Simulation summary

formula & symmetry & method & cell volume per atom [Å³ per atom] & measured \\
\hline
hexagonal TaB$_2$ & - & PBEsol, at 300 K with vibrations, on the crystal relaxed again in that & 9.1 & volume 8.81 Å³/atom (diffraction) \\
Ag$_4$Al$_5$ & C2/m & DFT-r2SCAN & 16.5 & - \\